DFT results

Task: estimate the HSE result for Ca4PbS5 (space group C2/m).
Answer: computed band gap 3.27 eV

Task: estimate the r2SCAN shifted to the HSE06 gap result for Cs2BiF6 (space group Fm-3m, no. 225).
Answer: direct contribution to the absorption coefficient at 589 nm 0.00 per μm

Task: estimate the r2SCAN+rVV10 result for C21H16OS (space group P-1).
Answer: electron density-of-states effective mass 6.9 m0, effective conduction band density of states (300 K) 4.5e+20 cm⁻³, energy separation between the two lowest conduction bands 0.01 eV, valence-band hole effective mass 5.6 m0, valence-band density-of-states effective mass 5.4 m0 and VB effective density of states at 300 K 3.1e+20 cm⁻³

Task: estimate the r2SCAN+rVV10 result for non-crystalline Ge0.36Sb0.34Te0.3 (remark: a learned potential made the glass; its conductivities tend to be high).
Answer: Cahill–Pohl κ_min at 300 K 0.33 W/(m K), high-temperature limit of the Cahill-Pohl minimum thermal conductivity 0.33 W/(m K), speed of sound (longitudinal) 2.74 km s⁻¹ and transverse sound velocity 1.55 km s⁻¹

Q: What does GGA-PBEsol give for Sr2Y (space group R-3m, no. 166)?
A: The V/N is 42.0 Å³ per atom.

Q: What does r2SCAN+rVV10 give for AgI (space group P63mc)?
A: The energy above the convex hull is 0.0 meV per atom, the cohesive energy per atom is 2.58 eV per atom, the mass per unit volume is 6.13 g/cm³ and the spin-orbit-corrected formation energy per atom is -0.256 eV per atom.
In the lab, AgI (phase not stated) shows a cohesive energy of 453.23 kJ/mol (enthalpy of atomisation at 298 K) and a formation enthalpy of -61.84 kJ/mol (298 K). In the lab, AgI (α (hexagonal), P63mc) shows a density of 5.683 g/cm³ (303 K).

Task: estimate the r2SCAN+rVV10 result for InI3 (space group C2/c, no. 15).
Answer: computed smallest direct gap including spin–orbit coupling (SOC) 1.59 eV

Q: What does r2SCAN+rVV10 give for K4BaV2S8 (space group Ibam, no. 72)?
A: The axial strain ε_a (%) at a volume strain of 1% is 0.32, the axial strain ε_b (%) at a volume strain of 1% is 0.42 and the per cent change in c-axis length for a unit-cell volume change of 1 per cent is 0.27.

Task: estimate the r2SCAN+rVV10 result for C12H8Cl2N2 (space group P21/c).
Answer: V/N 10.9 Å³ per atom
In experiments on it, the volume is 11.27 Å³/atom (298 K, diffraction).

Task: estimate the GGA-PBEsol result for MgCdZnSe3 (space group P63mc, no. 186) (remark: doubtful).
Answer: total (electronic + ionic) dielectric constant 9.5

Task: estimate the r²SCAN result for Mn2Ir (space group I41/amd, no. 141).
Answer: V/N 13.8 Å³ per atom

Q: What does r²SCAN give for ordered ZnSe0.75S0.25 (space group R3m, no. 160) (at 300 kelvin)?
A: The frequency at 50% cumulative lattice thermal conductivity is 41 cm⁻¹ and the frequency at 90% cumulative lattice thermal conductivity is 90 cm⁻¹.

Q: What does anisotropic Eliashberg theory in r2SCAN give for Pd2AsSe (space group P21/c, no. 14)?
A: The T_c (anisotropic Eliashberg, r2SCAN) is 3.4 K.

Task: estimate the r2SCAN with HSE06 band edges result for a film of HfRh3 on CdSe(000-1) (remark: this method failed its lab check).
Answer: Schottky barrier height for electrons 0.00 eV and Schottky barrier height for holes 1.42 eV

Q: What does r²SCAN give for Sr6TiO8 (space group Fm-3m, no. 225)?
A: The Sr-site V_zz is 10.0 ×10²¹ V/m², the EFG asymmetry parameter η at the Sr site is 0.56, the absolute value of the nuclear quadrupole coupling constant of strontium is 74.0 MHz, the highest Sr NQR frequency is 12.0 MHz and the Ti-site V_zz is 0.00 ×10²¹ V/m².

Task: estimate the r2SCAN+rVV10 result for the (100) surface of Ca3HfZr2N6 (space group C2/m) (14.1 Å film).
Answer: surface ionisation energy 3.43 eV

Q: What does r2SCAN+rVV10 with HSE06 band edges give for a K dopant on a Ba site in perovskite BaZrS3 (space group Pnma, no. 62) (in the growth limit that most favours this defect) (remark: further charges may be stable)?
A: The formation energy in the +1 charge state with the Fermi level at the valence band maximum is 0.69 eV and the formation energy in the -1 charge state with the Fermi level at the valence band maximum is 1.48 eV.

Task: estimate the r2SCAN with HSE06 band edges result for Pr on Cd's site in Cu2CdSiSeS3 (space group Cm) (in the growth that favours it most).
Answer: formation energy in the +1 charge state with the Fermi level at the valence band maximum 0.22 eV, formation energy in the 0 charge state with the Fermi level at the valence band maximum 2.28 eV and formation energy in the -1 charge state with the Fermi level at the valence band maximum 4.66 eV

Q: What does r2SCAN+rVV10 give for hexagonal MoTe2?
A: The shear modulus μ is 29.6 GPa, the elastic modulus (E) is 71.1 GPa, the transverse contraction ratio is 0.20, the mass per unit volume is 7.57 g/cm³, the bulk modulus is 33.3 GPa and the universal anisotropy is 1.8.
As measured, MoTe2 (P63/mmc) has a density of 7.7 g/cm³ and a bulk modulus of 39.4 GPa (by x-ray diffraction under pressure, on a powder).

Task: estimate the r²SCAN result for NdOF (space group Pnma, no. 62) (at 300 kelvin).
Answer: frequency at 50% cumulative lattice thermal conductivity 65 cm⁻¹ and frequency at 90% cumulative lattice thermal conductivity 270 cm⁻¹

Task: estimate the LAK result for RuP4 (space group C2221, no. 20).
Answer: ΔH_f -0.41 eV per atom

Task: estimate the r²SCAN result for Hf3CoSi3 (space group C2/m, no. 12).
Answer: V/N 15.9 Å³ per atom

Task: estimate the PBE+U result for LiNiPO4 (space group Pnma).
Answer: computed lowest direct bandgap 4.18 eV
When it is measured, the optical gap is 5.1 eV (powder, main absorption edge in diffuse reflectance).

Q: What does HSE06 + spin-orbit coupling give for n-type carriers in Hg2ZnS3 (space group Cmc21, no. 36)?
A: The maximum PF/τ at 300 K is 1.4 ×10¹⁰ W/(m K² s), the maximum PF/τ at 600 K is 3.7 ×10¹⁰ W/(m K² s) and the maximum PF/τ at 900 K is 6.7 ×10¹⁰ W/(m K² s).